First-principles data

monoclinic Al2CaO6Si (C2/c)
functional: DFT (r2SCAN)
Pugh's ductility index (B/G): 1.82
v_l: 6.24 km s⁻¹
transverse wave speed c_T: 3.51 km s⁻¹
mean acoustic wave velocity: 3.91 km s⁻¹
Debye temp.: 488 K
amorphous limit of the lattice thermal conductivity: 1.3 W/m·K
expt.: Al2CaO6Si (alloy, C2/c): Debye temperature 820 K (calorimetric, T^3 law applied to the lowest-temperature adiabatic heat capacities)

cubic Cs3O3Sb (P213)
functional: r2SCAN+rVV10
Pugh's ductility index (B/G): 2.76
v_l: 2.58 km s⁻¹
transverse wave speed c_T: 1.28 km s⁻¹
mean acoustic wave velocity: 1.43 km s⁻¹
Debye temp.: 143 K
amorphous limit of the lattice thermal conductivity: 0.32 W/m·K

triclinic C24H30B2N2O2 (P-1)
functional: r2SCAN+rVV10
Pugh's ductility index (B/G): 2.16
v_l: 3.83 km s⁻¹
transverse wave speed c_T: 2.05 km s⁻¹
mean acoustic wave velocity: 2.29 km s⁻¹
Debye temp.: 338 K
amorphous limit of the lattice thermal conductivity: 1.1 W/m·K

orthorhombic Fe2Ni (Cmcm)
functional: DFT (r2SCAN)
remark: metallic, and in good metals electrons carry most of the heat
Pugh's ductility index (B/G): 2.79
v_l: 5.79 km s⁻¹
transverse wave speed c_T: 2.85 km s⁻¹
mean acoustic wave velocity: 3.20 km s⁻¹
Debye temp.: 421 K
amorphous limit of the lattice thermal conductivity: 1.2 W/m·K
expt.: Fe2Ni (alloy, Fm-3m): Debye temperature 372.7 K (from elastic constants, from ultrasonic elastic constants at 298 K)

trigonal Ru3Sc2Zr (P-3m1)
functional: DFT (r2SCAN)
remark: metallic, and in good metals electrons carry most of the heat
Pugh's ductility index (B/G): 2.27
v_l: 5.74 km s⁻¹
transverse wave speed c_T: 3.03 km s⁻¹
mean acoustic wave velocity: 3.38 km s⁻¹
Debye temp.: 395 K
amorphous limit of the lattice thermal conductivity: 1.0 W/m·K

Rb2LiNbS4 (P-1)
functional: r2SCAN+rVV10
Pugh's ductility index (B/G): 2.02
v_l: 3.42 km s⁻¹
transverse wave speed c_T: 1.86 km s⁻¹
mean acoustic wave velocity: 2.08 km s⁻¹
Debye temp.: 204 K
amorphous limit of the lattice thermal conductivity: 0.43 W/m·K

triclinic C20H10F2N2O2 (P-1)
functional: r2SCAN+rVV10
Pugh's ductility index (B/G): 2.91
v_l: 3.62 km s⁻¹
transverse wave speed c_T: 1.76 km s⁻¹
mean acoustic wave velocity: 1.97 km s⁻¹
Debye temp.: 271 K
amorphous limit of the lattice thermal conductivity: 0.84 W/m·K

orthorhombic B4Cr2VW3 (Amm2)
functional: DFT (r2SCAN)
remark: metallic, and in good metals electrons carry most of the heat
Pugh's ductility index (B/G): 1.45
v_l: 7.26 km s⁻¹
transverse wave speed c_T: 4.35 km s⁻¹
mean acoustic wave velocity: 4.82 km s⁻¹
Debye temp.: 660 K
amorphous limit of the lattice thermal conductivity: 1.9 W/m·K

orthorhombic Nd3Tl5 (Cmcm)
functional: DFT (r2SCAN)
remark: metallic, and in good metals electrons carry most of the heat
Pugh's ductility index (B/G): 2.35
v_l: 2.92 km s⁻¹
transverse wave speed c_T: 1.52 km s⁻¹
mean acoustic wave velocity: 1.70 km s⁻¹
Debye temp.: 166 K
amorphous limit of the lattice thermal conductivity: 0.36 W/m·K

triclinic C22H32S4 (P-1)
functional: r2SCAN+rVV10
Pugh's ductility index (B/G): 2.47
v_l: 3.74 km s⁻¹
transverse wave speed c_T: 1.92 km s⁻¹
mean acoustic wave velocity: 2.15 km s⁻¹
Debye temp.: 311 K
amorphous limit of the lattice thermal conductivity: 0.99 W/m·K

orthorhombic B4RuSc (Cmmm)
functional: DFT (r2SCAN)
remark: metallic, and in good metals electrons carry most of the heat
Pugh's ductility index (B/G): 1.32
v_l: 9.39 km s⁻¹
transverse wave speed c_T: 5.77 km s⁻¹
mean acoustic wave velocity: 6.36 km s⁻¹
Debye temp.: 897 K
amorphous limit of the lattice thermal conductivity: 2.6 W/m·K

tetragonal ordered Zr2In0.5Ga0.5 (P4/mcc)
functional: DFT (r2SCAN)
remark: metallic, and in good metals electrons carry most of the heat
Pugh's ductility index (B/G): 2.06
v_l: 4.99 km s⁻¹
transverse wave speed c_T: 2.71 km s⁻¹
mean acoustic wave velocity: 3.02 km s⁻¹
Debye temp.: 323 K
amorphous limit of the lattice thermal conductivity: 0.74 W/m·K

rhombohedral Bi3LaMg3 (R-3)
functional: r2SCAN+rVV10
Pugh's ductility index (B/G): 1.55
v_l: 3.34 km s⁻¹
transverse wave speed c_T: 1.97 km s⁻¹
mean acoustic wave velocity: 2.18 km s⁻¹
Debye temp.: 204 K
amorphous limit of the lattice thermal conductivity: 0.40 W/m·K

ZrCoCuIn (F-43m)
functional: DFT (r2SCAN)
remark: metallic, and in good metals electrons carry most of the heat
Pugh's ductility index (B/G): 1.90
v_l: 5.11 km s⁻¹
transverse wave speed c_T: 2.84 km s⁻¹
mean acoustic wave velocity: 3.16 km s⁻¹
Debye temp.: 373 K
amorphous limit of the lattice thermal conductivity: 0.94 W/m·K

orthorhombic CaMg3O4 (Pmmm)
functional: DFT (r2SCAN)
Pugh's ductility index (B/G): 1.35
v_l: 9.19 km s⁻¹
transverse wave speed c_T: 5.61 km s⁻¹
mean acoustic wave velocity: 6.19 km s⁻¹
Debye temp.: 842 K
amorphous limit of the lattice thermal conductivity: 2.4 W/m·K

SrTaO2N (Cc)
functional: DFT (r2SCAN)
Pugh's ductility index (B/G): 1.92
v_l: 5.77 km s⁻¹
transverse wave speed c_T: 3.20 km s⁻¹
mean acoustic wave velocity: 3.56 km s⁻¹
Debye temp.: 449 K
amorphous limit of the lattice thermal conductivity: 1.2 W/m·K

tetragonal ordered Mg0.8Zn0.2Rh (P4/mmm)
functional: DFT (r2SCAN)
remark: metallic, and in good metals electrons carry most of the heat
Pugh's ductility index (B/G): 1.98
v_l: 5.44 km s⁻¹
transverse wave speed c_T: 2.99 km s⁻¹
mean acoustic wave velocity: 3.33 km s⁻¹
Debye temp.: 407 K
amorphous limit of the lattice thermal conductivity: 1.1 W/m·K

monoclinic C6H6N2O4 (Pc)
functional: r2SCAN+rVV10
Pugh's ductility index (B/G): 2.29
v_l: 4.12 km s⁻¹
transverse wave speed c_T: 2.16 km s⁻¹
mean acoustic wave velocity: 2.42 km s⁻¹
Debye temp.: 349 K
amorphous limit of the lattice thermal conductivity: 1.1 W/m·K

monoclinic Ca2Sr5 (C2/c)
functional: DFT (r2SCAN)
remark: metallic, and in good metals electrons carry most of the heat
Pugh's ductility index (B/G): 1.88
v_l: 3.13 km s⁻¹
transverse wave speed c_T: 1.75 km s⁻¹
mean acoustic wave velocity: 1.94 km s⁻¹
Debye temp.: 154 K
amorphous limit of the lattice thermal conductivity: 0.26 W/m·K

cubic Pd5Se8 (F-43m)
functional: DFT (r2SCAN)
remark: metallic, and in good metals electrons carry most of the heat
Pugh's ductility index (B/G): 4.43
v_l: 3.49 km s⁻¹
transverse wave speed c_T: 1.45 km s⁻¹
mean acoustic wave velocity: 1.64 km s⁻¹
Debye temp.: 174 K
amorphous limit of the lattice thermal conductivity: 0.45 W/m·K

tetragonal ordered Mg0.6Hg0.4Se (I-4m2)
functional: r2SCAN+rVV10
Pugh's ductility index (B/G): 3.43
v_l: 3.67 km s⁻¹
transverse wave speed c_T: 1.68 km s⁻¹
mean acoustic wave velocity: 1.90 km s⁻¹
Debye temp.: 188 K
amorphous limit of the lattice thermal conductivity: 0.43 W/m·K

orthorhombic Ge4IrLa2Ru (Amm2)
functional: DFT (r2SCAN)
remark: metallic, and in good metals electrons carry most of the heat
Pugh's ductility index (B/G): 3.05
v_l: 4.29 km s⁻¹
transverse wave speed c_T: 2.05 km s⁻¹
mean acoustic wave velocity: 2.30 km s⁻¹
Debye temp.: 249 K
amorphous limit of the lattice thermal conductivity: 0.62 W/m·K

PtAu2Sn4 (C2/m)
functional: DFT (r2SCAN)
remark: metallic, and in good metals electrons carry most of the heat
Pugh's ductility index (B/G): 2.71
v_l: 3.45 km s⁻¹
transverse wave speed c_T: 1.71 km s⁻¹
mean acoustic wave velocity: 1.92 km s⁻¹
Debye temp.: 201 K
amorphous limit of the lattice thermal conductivity: 0.47 W/m·K

monoclinic C3Ga3Nb2Zr4 (C2/c)
functional: DFT (r2SCAN)
remark: metallic, and in good metals electrons carry most of the heat
Pugh's ductility index (B/G): 1.58
v_l: 6.41 km s⁻¹
transverse wave speed c_T: 3.75 km s⁻¹
mean acoustic wave velocity: 4.16 km s⁻¹
Debye temp.: 492 K
amorphous limit of the lattice thermal conductivity: 1.2 W/m·K

rhombohedral CaZn17Zr (R3m)
functional: DFT (r2SCAN)
remark: metallic, and in good metals electrons carry most of the heat
Pugh's ductility index (B/G): 1.56
v_l: 4.97 km s⁻¹
transverse wave speed c_T: 2.93 km s⁻¹
mean acoustic wave velocity: 3.24 km s⁻¹
Debye temp.: 390 K
amorphous limit of the lattice thermal conductivity: 0.98 W/m·K

hexagonal Al12Ru4Y3 (P63/mmc)
functional: DFT (r2SCAN)
remark: metallic, and in good metals electrons carry most of the heat
Pugh's ductility index (B/G): 1.61
v_l: 6.77 km s⁻¹
transverse wave speed c_T: 3.94 km s⁻¹
mean acoustic wave velocity: 4.37 km s⁻¹
Debye temp.: 510 K
amorphous limit of the lattice thermal conductivity: 1.2 W/m·K

monoclinic AgCaF6Ni (C2/c)
functional: r2SCAN+U
Pugh's ductility index (B/G): 2.94
v_l: 4.73 km s⁻¹
transverse wave speed c_T: 2.29 km s⁻¹
mean acoustic wave velocity: 2.57 km s⁻¹
Debye temp.: 321 K
amorphous limit of the lattice thermal conductivity: 0.91 W/m·K

WMoCr2 (P4/mmm)
functional: DFT (r2SCAN)
remark: metallic, and in good metals electrons carry most of the heat
Pugh's ductility index (B/G): 1.98
v_l: 6.13 km s⁻¹
transverse wave speed c_T: 3.36 km s⁻¹
mean acoustic wave velocity: 3.75 km s⁻¹
Debye temp.: 467 K
amorphous limit of the lattice thermal conductivity: 1.3 W/m·K

tetragonal CrV4W4 (I4/mmm)
functional: DFT (r2SCAN)
remark: metallic, and in good metals electrons carry most of the heat
Pugh's ductility index (B/G): 3.59
v_l: 5.22 km s⁻¹
transverse wave speed c_T: 2.35 km s⁻¹
mean acoustic wave velocity: 2.65 km s⁻¹
Debye temp.: 327 K
amorphous limit of the lattice thermal conductivity: 0.94 W/m·K

orthorhombic BLaNi2Pt (Imma)
functional: DFT (r2SCAN)
remark: metallic, and in good metals electrons carry most of the heat
Pugh's ductility index (B/G): 2.60
v_l: 4.63 km s⁻¹
transverse wave speed c_T: 2.34 km s⁻¹
mean acoustic wave velocity: 2.62 km s⁻¹
Debye temp.: 312 K
amorphous limit of the lattice thermal conductivity: 0.83 W/m·K

tetragonal Hf4In3Ti (P4/mmm)
functional: DFT (r2SCAN)
remark: metallic, and in good metals electrons carry most of the heat
Pugh's ductility index (B/G): 2.22
v_l: 3.97 km s⁻¹
transverse wave speed c_T: 2.10 km s⁻¹
mean acoustic wave velocity: 2.35 km s⁻¹
Debye temp.: 254 K
amorphous limit of the lattice thermal conductivity: 0.60 W/m·K

cubic ordered In0.875Ga0.125P (F-43m)
functional: r2SCAN+rVV10
Pugh's ductility index (B/G): 2.02
v_l: 5.05 km s⁻¹
transverse wave speed c_T: 2.76 km s⁻¹
mean acoustic wave velocity: 3.08 km s⁻¹
Debye temp.: 314 K
amorphous limit of the lattice thermal conductivity: 0.69 W/m·K